Simulation summary

MACE-MPA-0 (machine-learned potential) predicts that B20 PtAl (P2_13, #198) has a volume of 15 Å³/atom.
DFT (r2SCAN) predicts that Al2TeS2 (Cc, #9) has a volume of 25 Å³/atom.
As measured, MgGa2 (P63/mmc) has a volume of 19.01 Å³/atom (diffraction). DFT (r2SCAN) predicts that MgGa2 (R32, #155) has a volume of 18 Å³/atom.
rigid-ion Morse (force field) predicts that MgZnO2 (R3m, #160) ((0001) plane strained biaxially by +2%) has a volume of 12 Å³/atom.
r2SCAN+D3(BJ)-ATM predicts that InGa4P3Sb2 (R3m) (-1.5% biaxial strain in the (0001) plane) has a volume of 24 Å³/atom.
DFT (r2SCAN) predicts that MnPd3O8 (R-3m, #166) has a volume of 12 Å³/atom.
DFT-PBEsol gives In4Ga2P3As3 (P3m1, #156) a volume of 25 Å³/atom.
r2SCAN+D3(BJ) gives Mo2ReSnS8 (Amm2) a volume of 19 Å³/atom.